{"compound": "monoclinic CoFe", "space_group": "C2/m", "method": "r2SCAN", "cell volume per atom [Å^3/atom]": 11, "lab value": "CoFe (Pm-3m): volume = 11.66 Å³/atom (diffraction)"}
{"compound": "orthorhombic cadmium diphosphide (CdP₂)", "space_group": "Pna2₁", "system": "uniaxial strain ∥ [010]: -0.5%", "method": "PBEsol+D3(BJ)", "calculated electronic band gap [eV]": 1.3, "lab value": "unstrained CdP2 (P43212): band gap = 2.06 eV (single crystal, 300 K)"}
{"compound": "zinc-blende GaAs", "space_group": "F-43m", "system": "As on Ga's site next to Sn on Ga's site", "method": "HSE06", "total spin moment for q = +3 [μB]": 0, "total spin moment for q = +2 [μB]": 1, "total spin moment for q = +1 [μB]": 0, "total spin moment for q = 0 [μB]": 1}
{"compound": "tetragonal WCs₂OCl₅", "space_group": "I4mm", "method": "HSE06", "calculated electronic band gap [eV]": 2.7}
{"compound": "tetragonal Pt₂FeSc", "space_group": "P4/mmm", "method": "r2SCAN + SOC", "MAE/V [MJ/m³]": 7.77, "MCA energy [meV per magnetic atom]": 3.0}
{"compound": "Sc2SbS", "space_group": "R-3m", "method": "r2SCAN", "elastic tensor component C11 [GPa]": 143, "elastic tensor component C12 [GPa]": 39.7, "elastic tensor component C13 [GPa]": 61.7, "elastic tensor component C33 [GPa]": 145, "elastic tensor component C44 [GPa]": 70.5, "elastic tensor component C14 [GPa]": 17.2}
{"compound": "orthorhombic PdIrTi", "space_group": "Cmcm", "method": "r2SCAN", "heat of formation [eV atom⁻¹]": -0.7}
{"compound": "tetragonal silicon diselenide (SiSe₂)", "space_group": "I4̄2d", "method": "r2SCAN+rVV10 and r2SCAN", "max. longitudinal piezo coefficient e [C/m2]": 0.04, "piezoelectric coefficient d33 maximized over crystal orientation [pC/N]": 1.4, "maximum shear piezoelectric coefficient d [pC/N]": 8.0, "magnitude of the hydrostatic piezoelectric coefficient dh [pC/N]": 0.0, "maximum longitudinal piezoelectric voltage coefficient g33* [mV m/N]": 19.8, "highest thickness coupling coefficient k_t² [%]": 0.0}
{"compound": "tetragonal Ga₂ZnPd₄Ni", "space_group": "P4/mmm", "method": "r2SCAN", "Vzz(Pd) [×10²¹ V/m²]": 2.74, "Pd quadrupolar asymmetry parameter ηQ": 0.14, "size of the Pd NMR quadrupolar coupling CQ [MHz]": 43.7, "highest pure quadrupole resonance frequency of palladium [MHz]": 13.1, "Vzz(Zn) [×10²¹ V/m²]": 1.02, "Zn quadrupolar asymmetry parameter ηQ": 0.00}
{"compound": "tetragonal Rh₅Mg₂SiB₂", "space_group": "P4/mbm", "method": "r2SCAN", "Fermi-level DOS projected onto Rh 4d orbitals (per eV per Rh atom)": 0.25, "Fermi-level DOS projected onto Si 3p orbitals (per eV per Si atom)": 0.10, "Fermi-level DOS projected onto B 2p orbitals (per eV per B atom)": 0.078}
{"compound": "hexagonal Al₃Au₂IrZr₃", "space_group": "P6̄2m", "method": "r2SCAN", "D(EF) with spin-orbit interaction [per eV per atom]": 0.49}
{"compound": "rhombohedral Sn₂Pd₂ZrSc", "space_group": "R3m", "method": "r2SCAN", "avg. Bader vol. (Sc) [Å^3]": 11.9, "avg. Bader vol. (Zr) [Å^3]": 15.5, "avg. Bader vol. (Pd) [Å^3]": 24.1, "avg. Bader vol. (Sn) [Å^3]": 26.7}
{"compound": "cubic InMg₂La", "space_group": "F4̄3m", "method": "r2SCAN", "avg. Bader vol. (La) [Å^3]": 27.6, "avg. Bader vol. (Mg) [Å^3]": 16.9, "avg. Bader vol. (In) [Å^3]": 43.4}
{"compound": "tetragonal Sn₄AuAg₃Sr₂", "space_group": "P4̄m2", "method": "r2SCAN", "Ag 4d orbital occupancy per atom": 9.8, "silver 4d band centre (filled states only, Fermi level at zero) [eV]": -5.23, "Au 5d orbital occupancy per atom": 9.7, "gold 5d band centre (filled states only, Fermi level at zero) [eV]": -4.77, "Sn 5s orbital occupancy per atom": 1.6, "tin 5s band centre (filled states only, Fermi level at zero) [eV]": -7.33}
{"compound": "a-Se₈₅As₁₅", "method": "r2SCAN+rVV10", "remark": "a learned potential made the glass", "gravimetric density [g/cm3]": 4.246, "elastic modulus (E) [GPa]": 12.039, "average coordination number": 2.156, "mean bond distance [Å]": 2.385, "E_form [eV atom⁻¹]": 0.051}
{"compound": "hexagonal Al₃RuCa₂", "space_group": "P6₃/mmc", "method": "r2SCAN", "Vzz(Ca) [×10²¹ V/m²]": 2.75, "Ca quadrupolar asymmetry parameter ηQ": 0.00, "size of the Ca NMR quadrupolar coupling CQ [MHz]": 2.71, "highest pure quadrupole resonance frequency of calcium [MHz]": 0.582, "Vzz(Ru) [×10²¹ V/m²]": -5.26, "Ru quadrupolar asymmetry parameter ηQ": 0.00}